DFT results

Within PBEsol ΔSCF, scaled to measurement, AlLaSr2O5 (space group Pbcm) is found to have an estimated E_abs (Ce³⁺, lowest 4f→5d) of 2.83 eV.
Ca2Sr2Ba2RbH5S4 (space group I4/mmm) was studied in r2SCAN+U ΔSCF, scaled to measurement (remark: in a strongly distorted host), where its estimated E_abs (Ce³⁺, lowest 4f→5d) equals 2.75 eV.
Al2SrLi2O2N2 (space group P4_2/m) was studied in PBEsol ΔSCF, scaled to measurement, where its estimated E_abs (Ce³⁺, lowest 4f→5d) equals 2.56 eV.
α-BaSnP2O8 was studied in r2SCAN+U ΔSCF, scaled to measurement, where its estimated E_abs (Ce³⁺, lowest 4f→5d) equals 4.16 eV.